Calculated properties

At the DFT (r2SCAN) level, SrCdIn (#62) shows a V/N of 29.2 Å³ per atom.
At the DFT (r2SCAN) level, Ni7PdZn8 (#123) (NM calculation) shows a V/N of 11.9 Å³ per atom.
At the DFT (PBE) level, BaPd3HgS2 (R-3m) shows a V/N of 23.8 Å³ per atom.
At the PET-OMAD-S (machine-learned potential) level, Mg2Zn3Se2Te3 (R3m) shows a V/N of 27.4 Å³ per atom.
At the DFT-LDA level, Sc2AgRh (#123) shows a V/N of 17.0 Å³ per atom.
At the r2SCAN+rVV10 level, PtTeS (#156) shows a V/N of 21.0 Å³ per atom.
According to DFT (r2SCAN), HfTaC2 (#164) has a V/N of 12.4 Å³ per atom.
According to r2SCAN+U, MnNbSbO6 (P-421m) has a V/N of 11.8 Å³ per atom.
According to DFT (r2SCAN), alpha-GaN (at 12 GPa) has a V/N of 10.8 Å³ per atom. In the lab, GaN (P63mc) at ambient pressure shows a volume of 11.52 Å³/atom (diffraction).
According to DFT (PBE), L12 YIn3 has a V/N of 25.1 Å³ per atom. As measured, it has a volume of 24.33 Å³/atom (diffraction).
At the PET-OMAD-S (machine-learned potential) level, Rh (Fm-3m) shows a V/N of 13.5 Å³ per atom. As measured, it has a volume of 13.75 Å³/atom (diffraction).
At the GFN1-xTB (tight binding) level, ordered AlAs0.5P0.5 (#115) shows a V/N of 21.4 Å³ per atom.
According to r2SCAN+rVV10, CsPbGdS4 (#4) has a V/N of 29.9 Å³ per atom.
According to DFT (PBEsol), B2 MgAu ([001] axis strained uniaxially by -1.6%) has a V/N of 17.3 Å³ per atom. When unstrained MgAu (Pm-3m) is measured, the volume is 17.48 Å³/atom (diffraction).
At the HSEsol level, ordered NaBeAs0.5P0.5 (#187) shows a V/N of 17.6 Å³ per atom.
At the DFT (PBE) level, Pd3Pb2S2 (#65) shows a V/N of 22.2 Å³ per atom.
At the DFT (r2SCAN) level, Th2SnN2S2 (R-3m) shows a V/N of 21.0 Å³ per atom.
According to GFN1-xTB (tight binding), anatase TiO2 (I41/amd) has a V/N of 10.2 Å³ per atom. Experiment gives it a volume of 11.36 Å³/atom (diffraction).
At the rev-vdW-DF2 level, HgO (#186) shows a V/N of 17.8 Å³ per atom. Measurements on HgO (Imm2) find a volume of 16.13 Å³/atom (diffraction).
According to DFT (r2SCAN), NiMnO2 (R-3m) has a V/N of 9.8 Å³ per atom.
According to MACE-MPA-0 (machine-learned potential), β-PbO2 (#136) (at 3 GPa) has a V/N of 14.5 Å³ per atom. When PbO2 (P42/mnm) at ambient pressure is measured, the volume is 13.88 Å³/atom (diffraction).
According to DFT (r2SCAN), La5Ni2Sn (#63) has a V/N of 29.2 Å³ per atom.
At the rigid-ion Morse (force field) level, rutile SnO2 (P42/mnm) (-1% biaxial strain in the (001) plane) shows a V/N of 11.8 Å³ per atom. When unstrained SnO2 (P42/mnm) is measured, the volume is 11.91 Å³/atom (diffraction).
According to DFT (r2SCAN), A15 Mo3Ga (#223) has a V/N of 15.1 Å³ per atom. In experiments on it, the volume is 15.05 Å³/atom (45 K, diffraction).
At the PET-OMAD-S (machine-learned potential) level, B1 HfC (at 12 GPa) shows a V/N of 11.7 Å³ per atom.
At the r2SCAN+D4 level, Y2GeI2 (R-3m) shows a V/N of 33.0 Å³ per atom.
At the DFT (r2SCAN) level, NaHg2O2I (P6222) shows a V/N of 21.8 Å³ per atom. Experimentally, NaHg2O2I (P6222) has a volume of 21.50 Å³/atom (diffraction).
According to DFT (r2SCAN), CuZrN2 (#194) has a V/N of 13.8 Å³ per atom.
According to MEAM (force field), rock-salt TiC ([111] axis strained uniaxially by -1%) has a V/N of 10.7 Å³ per atom. In experiments on unstrained TiC (Fm-3m), the volume is 10.13 Å³/atom (diffraction).
According to DFT (PBE), BaLa4Ir2Sn (#140) has a V/N of 30.2 Å³ per atom.
At the DFT (PBEsol) level, alpha-Sn (#227) (under biaxial strain of -1% in the (001) plane) shows a V/N of 34.5 Å³ per atom. Experiment gives unstrained Sn (Fd-3m) a volume of 34.19 Å³/atom (diffraction).
According to DFT (r2SCAN), Nb4CoBe (#5) has a V/N of 15.1 Å³ per atom.